compound; symmetry; expt.; functional; site-resolved spin magnetic moment of V [Bohr magnetons]
GaV4S8; F-43m; GaV4S8 (R3m): ordered moment = 0.3 μB (for V, the larger of two sites' moments, at 1.5 K, by neutron diffraction, on a powder); rVV10; 0.22